{"formula": "TiRh5", "sg": "Cmmm", "xc": "WC", "computed band gap [eV]": 0.00}
{"formula": "monoclinic C6H8ClNO", "sg": "No. 14", "xc": "r2SCAN+rVV10", "electrons per atom (filled shells, C 2p)": 2.7, "band centre from the valence band top (filled shells, C 2p) [eV]": -4.85, "electrons per atom (filled shells, H 1s)": 0.6, "band centre from the valence band top (filled shells, H 1s) [eV]": -5.57, "electrons per atom (filled shells, O 2p)": 4.7, "band centre from the valence band top (filled shells, O 2p) [eV]": -3.21}
{"formula": "rhombohedral TlErS2 (0001)/cubic SiC2N4 (100) interface", "xc": "r2SCAN+rVV10", "shortest distance across [Å]": 2.42}
{"formula": "orthorhombic In2O5V", "sg": "No. 63", "xc": "DFT-HSE06", "sizes of the largest moments within atomic spheres (V) [μB]": 0.79}
{"formula": "monoclinic InLa2NiO6", "sg": "No. 14", "xc": "r2SCAN+U", "formation energy [eV/atom]": -2.65}
{"formula": "orthorhombic AlF4SSm", "sg": "No. 63", "xc": "r2SCAN+rVV10", "density [g/cm³]": 4.81, "energy above competing phases [meV/atom]": 114}
{"formula": "monoclinic CsInSe2", "sg": "No. 15", "xc": "r2SCAN+rVV10", "formation energy [eV/atom]": -1.16}
{"formula": "monoclinic As3K5Rb4", "sg": "No. 12", "xc": "DFT-HSE06", "computed band gap [eV]": 0.15}
{"formula": "orthorhombic CaO4Sn2", "sg": "No. 74", "case": "p-type transport", "xc": "r2SCAN + SOC", "Seebeck coefficient at 300 K (doping 1e+18 per cm³) [μV/K]": 545, "Seebeck coefficient at 300 K (doping 1e+19 per cm³) [μV/K]": 349, "Seebeck coefficient at 300 K (doping 1e+20 per cm³) [μV/K]": 168, "Seebeck coefficient at 300 K (doping 1e+21 per cm³) [μV/K]": 56}
{"formula": "ordered inverse spinel magnesium orthostannate", "sg": "No. 91", "xc": "DFT-r2SCAN", "static dielectric constant": 8.0, "experimental value": "Mg2SnO4 (alloy, Fd-3m): static permittivity = 7.6 (microwave cavity)"}
{"formula": "monoclinic CrTe4V2", "sg": "No. 12", "xc": "DFT-r2SCAN", "density [g/cm³]": 6.40, "energy above competing phases [meV/atom]": 18, "cohesive energy [eV/atom]": 3.67, "states at Fermi level [per eV per atom]": 0.38}
{"formula": "orthorhombic Ga5Pd5Y2", "sg": "No. 47", "case": "(013)-oriented surface", "xc": "DFT-r2SCAN", "surface energy [J/m2]": 1.22}
{"formula": "cubic Cr2InSe4", "sg": "No. 227", "case": "(100)-oriented surface, outermost layer 2 Se, subsurface 2 Cr", "xc": "DFT-r2SCAN", "work function [eV]": 5.01}
{"formula": "tetragonal Al4ScTa2", "sg": "No. 139", "xc": "DFT-r2SCAN", "interband ε2 (0.5 eV)": 27, "interband ε2 (0.75 eV)": 30, "interband ε2 (1 eV)": 37, "interband ε2 (1.25 eV)": 28, "interband ε2 (1.5 eV)": 24, "interband ε2 (2 eV)": 19}
{"formula": "tetragonal Al2ScZn", "sg": "No. 123", "xc": "DFT-r2SCAN", "bulk modulus [GPa]": 91}
{"formula": "LaTe3", "sg": "Cmcm", "xc": "r2SCAN+rVV10", "states at the Fermi level [per eV per atom]": 0.20}